HSE06+D3(BJ) run on S4 Se2 Ti3 (space group P3m1, #156), neutral S-site vacancy (site 1 of 4), 36-atom supercell, elemental reference states (remark: doubtful: it includes the strain energy of another functional's geometry) finished: formation enthalpy = 3.62 eV
r2SCAN run on Ti5FeSb2 (space group I4/mcm), (101) surface, ending in Ti over Sb finished: scalar surface stress ½ Tr f (positive if tensile) = 1.2 N/m
AM05 run on Al3 Ca3 Sn2 Zn1 (space group P31m, #157) finished: density of electronic states g(E) within roughly 0.4 eV on either side of the Fermi level = 0.341 states/eV per atom
r2SCAN run on Ge2 Ir1 Y1 (space group Immm, #71) finished: unscreened free-carrier plasma energy ħω_p = 3.27 eV, unscreened plasma energy (minimum over polarisation directions) = 2.30 eV, lowest plasmon energy = 17.97 eV, solar absorptance αs (opaque) = 51 %, visible light transmittance of a 10 nm film = 30 %, hyperbolic window width = 0.00 eV
r2SCAN run on Ca1 Ge2 Nb1 O7 (space group C2, #5), 300 K finished: cubic-to-harmonic force ratio in percent at classical thermal displacements = 16, percentage share of four-phonon interactions in the scattering of heat-conducting phonons = 23, 100 × κC/(κP + κC) = 31
r2SCAN+U run on Cu1 O6 Ru1 Sr1 (space group C2, #5) finished: magnetic moment at the Ru site = 0.40 μB
r2SCAN+rVV10 run on C5H6BrClN4 (space group C2/c) finished: me* = 17.00 m_e
r2SCAN run on C3 Hf4 Ru12 (space group P4/mmm, #123) finished: electronic DOS at the Fermi energy = 0.52 per eV per atom
HSE06+D3(BJ) run on sodium hexachloropalladate(IV) (space group R-3, #148) finished: theoretical band gap Eg = 2.62 eV
r2SCAN run on LaNiO3 (space group Pnma), (100) surface, ending in O over LaNiO finished: scalar surface stress ½ Tr f (positive if tensile) = 0.8 N/m
PBEsol run on LuZrSbO6 (space group P312) finished: volume per atom = 12.9 Å3/atom
WC run on cadmium metastannate (space group R-3c, #167), biaxially strained by +2% in the (0001) plane, cell otherwise fixed finished: theoretical band gap Eg = 0.45 eV; vs experiment: unstrained CdSnO3 (Pnma): band gap 3.0 eV (powder)
LDA run on GaAl3N2P2 (space group P3m1) (remark: doubtful: it includes the strain energy of another functional's geometry) finished: formation energy per atom = -0.65 eV/atom
HSE06 with spin–orbit coupling run on AlxGa1−xSb (x = 0.875)–AlAs1−xSbx (x = 0.875) heterointerface, coherently strained to (001)-oriented GaSb finished: electron barrier from Al0.875Ga0.125Sb into AlAs0.125Sb0.875 = -0.012 eV, hole barrier from Al0.875Ga0.125Sb into AlAs0.125Sb0.875 = 0.126 eV, theoretical band gap Eg of Al0.875Ga0.125Sb = 1.394 eV, theoretical band gap Eg of AlAs0.125Sb0.875 = 1.508 eV
r2SCAN run on Ti2Mo (space group I4/mmm) finished: electronic DOS at the Fermi energy = 1.22 per eV per atom
HSE06+BSE run on Pb3As2O8 (space group C2/m) finished: Eb^exc of the direct-exciton ground state = 0.489 eV, n_BSE(589 nm) = 2.323; vs experiment: Pb3As2O8 (P21/c): refractive index 2.14 (at 589 nm)